{"compound": "CsKTcO4", "space_group": "P2_1/m", "method": "DFT-HSE06", "theoretical direct gap Eg^dir [eV]": 1.67}
{"compound": "YbBrCl2", "space_group": "C2/m", "method": "DFT-HSE06", "theoretical direct gap Eg^dir [eV]": 2.97}
{"compound": "Cs3VTe3Se", "space_group": "Pnma", "method": "DFT-HSE06", "theoretical direct gap Eg^dir [eV]": 1.75}
{"compound": "Lu2WO6", "space_group": "C2/c", "method": "DFT-HSE06", "theoretical direct gap Eg^dir [eV]": 3.94, "theoretical band gap in the presence of spin-orbit coupling [eV]": 3.88, "theoretical minimum vertical band gap in the presence of SOC [eV]": 3.90}
{"compound": "LiGa6Si", "space_group": "Imma", "method": "DFT-HSE06", "theoretical direct gap Eg^dir [eV]": 1.20}
{"compound": "marcasite-type RuSb2", "method": "PBE0", "theoretical direct gap Eg^dir [eV]": 1.56, "measured": "smallest direct gap = 0.79 eV (orthorhombic marcasite-type, single crystal, along c, infrared reflectivity)"}
{"compound": "PtGeF6", "space_group": "C2/m", "method": "DFT-HSE06", "theoretical direct gap Eg^dir [eV]": 3.63, "theoretical band gap in the presence of spin-orbit coupling [eV]": 3.49, "theoretical minimum vertical band gap in the presence of SOC [eV]": 3.49}
{"compound": "Ca2MgNpO6", "space_group": "P2_1/c", "method": "DFT-r2SCAN", "theoretical direct gap Eg^dir [eV]": 2.27, "theoretical band gap in the presence of spin-orbit coupling [eV]": 1.91}
{"compound": "Sm2Ta2O7Cl2", "space_group": "C2/m", "method": "DFT-HSE06", "remark": "4f levels left out", "theoretical direct gap Eg^dir [eV]": 4.72, "theoretical band gap in the presence of spin-orbit coupling [eV]": 4.60, "theoretical minimum vertical band gap in the presence of SOC [eV]": 4.64}
{"compound": "Cs2LiCaCl5", "space_group": "Cmc2_1", "method": "DFT-HSE06", "theoretical direct gap Eg^dir [eV]": 6.45, "theoretical band gap in the presence of spin-orbit coupling [eV]": 6.43}
{"compound": "FrCoBr3", "space_group": "P6_3/mmc", "method": "DFT-HSE06", "theoretical direct gap Eg^dir [eV]": 3.85, "theoretical band gap in the presence of spin-orbit coupling [eV]": 3.72}
{"compound": "Fr5KH6", "space_group": "C2/m", "method": "DFT-HSE06", "theoretical direct gap Eg^dir [eV]": 2.89, "theoretical band gap in the presence of spin-orbit coupling [eV]": 2.83, "theoretical minimum vertical band gap in the presence of SOC [eV]": 2.85}